DFT results

Calculations on tetragonal Cs2MgCrF6 (No. 123) with r²SCAN+U yield a ΔE_f of -3.15 eV/atom.
With r2SCAN, we obtain for Ca2YS3 (P-3m1) a smallest principal plasma frequency ħω_p of 1.59 eV, a solar absorptance α_s (flat surface) of 58 % and a light transmittance τ_v of a layer of thickness 200 nm under daylight illumination of 32 %.
With r2SCAN, we obtain for monoclinic MnFeB2 (No. 11) a net magnetization of 1.04 μ_B/atom. In experiments on MnFeB2 (alloy, Pnma), the saturation moment per atom is 0.6816 μB (magnetometry).
Calculations on orthorhombic LiZrNbAg (No. 25) (ε_biax = +2% in the (100) plane) with PET-OMat-S (machine-learned potential) yield a V/N of 18.8 Å3/atom.
With r2SCAN, we obtain for tetragonal Sc3IF8 (No. 107) a V/N of 18.2 Å3/atom.
Calculations on tetragonal Cd2MgS2Se (No. 119) with GLLB-SC yield a calculated energy band gap of 2.79 eV.
Calculations on monoclinic TaH3As2O9 (No. 5) with r2SCAN yield a calculated energy band gap of 3.92 eV.
Calculations on tetragonal barium tungstate with r²SCAN+rVV10 yield a crystal density of 6.45 g cm⁻³, a formation energy with respect to competing phases of -67 meV atom⁻¹ and a crystal binding energy relative to isolated atoms of 6.57 eV/atom. Measurements on it find a density of 6.4 g/cm³ (tetragonal).
Calculations on cubic LuB3C3 (No. 223) with r2SCAN yield a calculated E_g^dir of 1.36 eV.
Calculations on hcp Re (P63/mmc) with PBEsol yield a lowest zone-center optical phonon frequency (negative if imaginary) of 91.75 cm^-1, a phonon-induced electrical resistivity parallel to the basal plane at room temperature of 14.25 μΩ cm, a phonon-limited electrical resistivity ρ_c at room temperature of 10.05 μΩ cm, an electron-phonon coupling constant λ of 0.676 and a mean free path l_e of conduction electrons at room temperature of 5.511 nm. In the lab, Re (P63/mmc) shows a resistivity of 17.5 μΩ cm (single crystal, in the basal plane, 275 K), a resistivity of 17.63 μΩ cm (hcp, single crystal, along c, 300 K) and an electron–phonon coupling constant of 0.46 (by McMillan's formula, McMillan formula from Tc and Debye temperature).
With r²SCAN+rVV10, we obtain for Ba2GeS (Pnma) a formation energy with respect to competing phases of 66 meV atom⁻¹ and an electronic density of states at the Fermi level N(E_F) of 0.08 per eV per atom.
Calculations on CeZr2O6 (Pca21) with r²SCAN, for one domain at 0 K yield an unsigned longitudinal piezoelectric modulus d in the c direction of 0.7 pC/N.